DFT results

According to r2SCAN, NaPd2 (P63/mmc) has a calculated band gap E<sub>g</sub> of 0.0 eV. According to HSE06, LiZnAsS<sub>4</sub> (I-4) has a calculated band gap E<sub>g</sub> of 3.1 eV. According to HSE06, CsK<sub>2</sub>TaTe<sub>4</sub> (I-42m) has a calculated band gap E<sub>g</sub> of 1.9 eV. At the revPBE0 level, bismuth oxyselenide (I4/mmm) (-0.8% uniaxial strain along [100]) shows a calculated band gap E<sub>g</sub> of 1.8 eV. According to HSE06, Sr<sub>4</sub>GaTaO<sub>8</sub> (Cmmm) has a calculated band gap E<sub>g</sub> of 5.2 eV. According to HSE06, UHfS<sub>4</sub> (Imma) has a calculated band gap E<sub>g</sub> of 1.6 eV. At the PBEsol level, NbSn<sub>2</sub> (I4/mmm) shows a calculated band gap E<sub>g</sub> of 0.0 eV. When NbSn2 (Fddd) is measured, the band gap is 0 eV (a metal, no gap). According to r2SCAN+rVV10, Cr<sub>2</sub>Si (Pnma) has a calculated band gap E<sub>g</sub> of 0.0 eV. According to M06-SX, Zn<sub>2</sub>SnSe<sub>4</sub> (I-42m) has a calculated band gap E<sub>g</sub> of 2.3 eV. At the HSE06 level, InB3P2Sb2 (C2) shows a calculated band gap E<sub>g</sub> of 0.6 eV. At the WC level, Y<sub>3</sub>PtZn<sub>2</sub> (P-3m1) shows a calculated band gap E<sub>g</sub> of 0.0 eV. According to HSE06, BaCaGeO<sub>4</sub> (P2<sub>1</sub>/m) has a calculated band gap E<sub>g</sub> of 5.5 eV. At the LDA level, NiAg6Al (P4/mmm) shows a calculated band gap E<sub>g</sub> of 0.0 eV. At the HSE06 level, AgInGa<sub>4</sub>Te<sub>2</sub>S<sub>2</sub>Se<sub>4</sub> (P2) shows a calculated band gap E<sub>g</sub> of 1.4 eV. At the HSE06 level, CuGe2O5 (P-1) shows a calculated band gap E<sub>g</sub> of 3.5 eV. At the PBEsol level, LaCu<sub>2</sub>B<sub>2</sub>C (I4/mmm) shows a calculated band gap E<sub>g</sub> of 0.0 eV.